DFT results

Crystal & Space group & Case & Method & Result & observed \\
\hline
O1-NiO$_2$ & P$\bar{3}$m1, no. 164 & +2.25% shear, axes [11$\bar{2}$0] and [1$\bar{1}$00] & DFT-LDA & theoretical E$_g$ 0.83 eV & - \\
AgAuZnSiTe$_4$ & I$\bar{4}$, no. 82 & - & HSE06 hybrid DFT & theoretical E$_g$ 0.65 eV & - \\
Sc$_3$Sn$_7$ & Cmmm, no. 65 & - & r2SCAN meta-GGA & average Sc Bader charge 1.44 e; average Sn Bader charge -0.62 e & - \\
Mg$_3$AgAu$_2$ & P$\bar{3}$m1, no. 164 & - & r2SCAN meta-GGA & theoretical E$_g$ 0.00 eV & - \\
MgZn$_3$S$_4$ & I$\bar{4}$2m, no. 121 & - & GW (G0W0@r²SCAN) & theoretical smallest direct gap 4.10 eV; quasiparticle weight at the valence band maximum 0.78; Z factor at the conduction band edge 0.82; theoretical band gap in the presence of spin-orbit coupling 4.08 eV; theoretical smallest direct gap including spin–orbit coupling (SOC) 4.08 eV & Zn0.75Mg0.25S (alloy, P63mc): band gap 3.95 eV (film, 300 K, optical transmission) \\
Mg$_4$MnNb$_3$N$_8$ & R$\bar{3}$m, no. 166 & - & HSE06 hybrid DFT & theoretical E$_g$ 0.00 eV & - \\
BSe & - & 2D sheet, 2L, θ = 180°, Se-over-hollow registry & rVV10 & adhesion energy between the two layers 0.340 J/m2 & - \\
6H-Ba$_3$CdRu$_2$O$_9$ & - & - & r2SCAN meta-GGA & Ba 5p PDOS per atom integrated over occupied states 5.9; normalized first moment of the occupied Ba 5p projected density of states about the VBM -11.44 eV; Cd 4d PDOS per atom integrated over occupied states 9.9; normalized first moment of the occupied Cd 4d projected density of states about the VBM -7.02 eV; Ru 4d PDOS per atom integrated over occupied states 5.6; normalized first moment of the occupied Ru 4d projected density of states about the VBM -4.11 eV & - \\